First-principles data

crystal	symmetry	functional	result	experiment
AlTi2	P63/mmc	PBEsol+DMFT	electronic specific heat coefficient C_el/T 9.759 mJ/(mol K²)	-
ScS	P63/mmc	r2SCAN	distance to the convex hull 0.0 meV atom⁻¹; crystal binding energy relative to isolated atoms 5.61 eV/atom; total DOS at the Fermi energy 0.39 per eV per atom; bare electronic specific heat coefficient γ 1.86 mJ/(mol K²); ρ_calc 3.60 g cm⁻³	ScS (Fm-3m): Sommerfeld coefficient 5.16 mJ/(mol K²) (below 9 K, from the specific heat, on a polycrystal), density 3.66 g/cm³ (x-ray)